{"compound": "BaMgBi₃", "space_group": "Pbcm, orthorhombic", "method": "r2SCAN+rVV10", "principal component of the electric field gradient at the barium site [×10²¹ V/m²]": 2.36, "quadrupole asymmetry parameter for barium": 0.13, "magnitude of the Ba quadrupole coupling constant [MHz]": 13.4, "highest ν_NQR(Ba) [MHz]": 6.74, "principal component of the electric field gradient at the magnesium site [×10²¹ V/m²]": 1.62, "quadrupole asymmetry parameter for magnesium": 0.09}
{"compound": "TiNi₂Ga", "space_group": "P4/mmm, tetragonal", "method": "HSE06", "remark": "doubtful: it includes the strain energy of another functional's geometry", "formation energy from the elements [eV atom⁻¹]": -0.44, "measured": "TiNi2Ga (Fm-3m): formation enthalpy -170 kJ/mol (298 K, direct reaction calorimetry)"}
{"compound": "K₂CuI", "space_group": "Cmcm, orthorhombic", "method": "r2SCAN", "min. optical phonon freq. at Γ (imag. as negative) [cm-1]": 19.31}
{"compound": "belovite-type NaSr₃Gd(PO₄)₃F", "method": "r2SCAN", "energy above the convex hull [meV atom⁻¹]": 0.0, "atomization energy per atom [eV atom⁻¹]": 5.84, "density [g cm⁻³]": 4.40}
{"compound": "Tl₂AlPu₃O₁₂", "space_group": "C2/m, monoclinic", "method": "r2SCAN shifted to the HSE06 gap", "RI at 589 nm (along c)": 2.31, "refractive index at 589 nm normal to the bc plane": 2.39, "n (E ∥ b, λ = 589 nm)": 2.73}
{"compound": "UTiBr₆", "space_group": "C2/m, monoclinic", "method": "r2SCAN+U+rVV10", "occupied Br 4p band centre relative to the VBM [eV]": -3.23}
{"compound": "tetragonal La₂O₂Te(101)/tetragonal HfO₂(101) stack", "method": "r2SCAN+rVV10", "work per unit area to separate the interface into two free surfaces [J m-2]": 0.67, "shortest interatomic distance across the interface [Å]": 2.56, "interface dipole potential step ΔV [eV]": -1.13}
{"compound": "AgCd2AlTe4", "space_group": "I-42m", "method": "r2SCAN+SOC", "Seebeck coefficient along a at zero doping and T = 900 K [uV/K]": -490, "undoped c-axis Seebeck coefficient at 900 K [uV/K]": -457}
{"compound": "Ba2SrCo2O6", "space_group": "R-3m", "method": "r2SCAN+U", "magnitude of the Sr quadrupole coupling constant [MHz]": 90.1, "highest ν_NQR(Sr) [MHz]": 15.0, "principal component of the electric field gradient at the cobalt site [×10²¹ V/m²]": 10.4, "quadrupole asymmetry parameter for cobalt": 0.01, "magnitude of the Co quadrupole coupling constant [MHz]": 105, "highest ν_NQR(Co) [MHz]": 22.6}
{"compound": "AgZnF₃", "space_group": "P4/mbm, tetragonal", "method": "r2SCAN", "formation energy from the elements [eV atom⁻¹]": -2.03}
{"compound": "Tm4Os7Ge6", "space_group": "Im-3m", "method": "r2SCAN", "remark": "metallic, and in good metals electrons carry most of the heat", "carrier thermal conductivity at room temperature according to the Wiedemann–Franz law [W/(m K)]": 6.5, "Pugh ratio (K/G)": 1.91, "longitudinal speed of sound [km/s]": 4.69, "transverse speed of sound [km/s]": 2.60, "mean sound velocity vm [km/s]": 2.90, "ΘD [K]": 338, "glass limit of κ_lat [W/(m K)]": 0.84}
{"compound": "CsGeI3", "space_group": "R3m", "method": "r2SCAN+rVV10 and r2SCAN", "Froehlich coupling parameter of the electron polaron": 1.45, "polaronic binding energy of a conduction electron [meV]": 25, "effective mass of the electron polaron [m_e]": 0.36, "Fröhlich coupling constant α for holes": 0.879, "polaronic binding energy of a hole [meV]": 15, "polaron effective mass mp* (holes) [m_e]": 0.13}